Q: What does rev-vdW-DF2 give for Nb2O2BrF5 in No. 2?
A: The E_form is -2.82 eV atom⁻¹.

Task: estimate the r2SCAN meta-GGA result for Ti4SnC2Bi in No. 187.
Answer: Ti 3d orbital occupancy per atom 2.9, barycentre of the filled part of the Ti 3d band referenced to the Fermi energy -2.57 eV, Sn 5s orbital occupancy per atom 1.5, barycentre of the filled part of the Sn 5s band referenced to the Fermi energy -7.67 eV, Sn 5p orbital occupancy per atom 2.9 and barycentre of the filled part of the Sn 5p band referenced to the Fermi energy -3.36 eV

Task: estimate the r2SCAN meta-GGA result for GaVTa in No. 74.
Answer: elastic stiffness constant C44 144 GPa, elastic stiffness constant C55 125 GPa and elastic stiffness constant C66 120 GPa

Q: What does r2SCAN meta-GGA give for amorphous Al62La29Si9 oxide (remark: a learned potential made the glass)?
A: The static relative permittivity is 13.044.

Task: estimate the GGA-PBEsol result for Sn4Au5 in No. 87.
Answer: unit-cell parameter a 10.21 Å, lattice parameter c 4.052 Å, ρ_calc 11.47 g/cc, average nearest-neighbor distance 2.698 Å and minimum interatomic distance 2.670 Å

Task: estimate the r2SCAN meta-GGA result for EuHP4O12 in No. 2.
Answer: volume 12.9 A^3/atom
As measured, it has a volume of 13.01 Å³/atom (diffraction).

Task: estimate the HSE06 hybrid DFT result for LaCO in No. 12.
Answer: E_form -2.00 eV atom⁻¹
As measured, it has a formation enthalpy of -1339 kJ/mol for La2O2C2, or -2.313 eV/atom (CO equilibrium pressure over La2O3 + C).

Q: What does r2SCAN meta-GGA give for a neutral Ga vacancy in Ga3Rh2Ca3 in No. 62 (4c site (0.36, 0.25, 0.58), under Ga-rich conditions)?
A: The unrelaxed E_form is 2.21 eV and the variation of the total magnetic moment is 0.0 Bohr magnetons.